First-principles data

We ran DFT (r2SCAN) on the (100) IrVGe surface [#216] (terminated by VGe over Ir) and found that its electron work function is 3.97 eV.
When a film of trigonal ZrS₂(0001) on tetragonal PtS(110) is calculated with r2SCAN+rVV10, the W_sep is 0.52 J m⁻², the smallest cross-interface atomic separation is 2.40 angstrom and the interface dipole Δ is -0.50 eV.
We ran HISS on fcc copper (ε_[001] = -1%, uniaxial) and found that its computed band-gap energy is 0.00 eV. Experiment gives unstrained Cu (Fm-3m) a band gap of 0 eV (a metal, no gap).
When W₄TaTi [#65] is calculated with optB88-vdW, the computed band-gap energy is 0.00 eV.
When a self-trapped hole in CuAu-ordered AlGaAs₂ is calculated with DFT (r2SCAN) (remark: no self-trapped carrier was found), the stabilisation energy of the self-trapped state is 0.00 eV.
We ran DD-RSH-CAM on the Mg_{Y} defect in X2-yttrium orthosilicate (8f site, fractional coordinates 0.14, 0.12, 0.84) and found that its (3+/2+) charge transition level above the VBM is 1.02 eV, its (3+/2+) charge transition level below the CBM is 7.23 eV, its (2+/+) charge transition level above the VBM is 2.31 eV, its (2+/+) charge transition level below the CBM is 5.93 eV, its (+/-) charge transition level above the VBM is 2.81 eV and its (+/-) charge transition level below the CBM is 5.43 eV.
We ran DFT (r2SCAN) on HoCd3Pb [Cmmm] (remark: 4f levels left out) and found that its computed band-gap energy is 0.00 eV.
We ran WC on TaZrCrC₃ [#44] (remark: doubtful: it includes the strain energy of another functional's geometry) and found that its ΔHf is -0.47 eV atom⁻¹.
When zinc silicate phase II is calculated with hybrid DFT (HSE06), the average volume per atom is 11.4 A^3/atom. Experiment gives Zn2SiO4 (R-3) a volume of 12.52 Å³/atom (diffraction).
When Al₄MoNbY [#119] is calculated with DFT (r2SCAN), the ρ is 5.13 g cm⁻³, the atomization energy per atom is 4.82 eV atom⁻¹ and the DOS at the Fermi level is 0.366 per eV per atom.
We ran PET-OMat-S (machine-learned potential) on ZrNbFe2 [P4/mmm] and found that its single-crystal elastic constant C44 is 43.65 GPa, its Poisson's ratio (Voigt–Reuss–Hill average) is 0.352, its longitudinal sound velocity vl (polycrystalline) is 5.368 km/s, its transverse acoustic velocity vT in polycrystalline form is 2.568 km/s and its Debye temperature ΘD from the average sound velocity is 346.7 K.
We ran r2SCAN with spin–orbit coupling on InSrAsO [#186] and found that its σ/τ (undoped, 900 K) is 0.0012 ×10¹⁸ per Ω m s.
We ran DFT (r2SCAN) on InNi₃Ag₂ [#166] (keeping the Mg₂Ni₃In lattice) and found that its intrinsic resistivity at 300 K is 24.3 μΩ cm.
When RuPoBr₆ [#8] (non-spin-polarized) is calculated with r2SCAN+rVV10, the ρ is 5.24 g cm⁻³ and the atomization energy per atom is 2.64 eV atom⁻¹.
We ran DFT (r2SCAN) on LaYAg3Zn [Cm] and found that its ΔHf is -0.33 eV atom⁻¹.
When Pd₄Li₃Sb [#139] is calculated with DFT (r2SCAN), the Vzz(Pd) is -1.88 ×10²¹ V/m², the ηQ(Pd) is 0.43, the magnitude of CQ(Pd) is 30.1 MHz, the highest Pd NQR frequency is 8.72 MHz, the Vzz(Sb) is 5.37 ×10²¹ V/m² and the ηQ(Sb) is 0.00.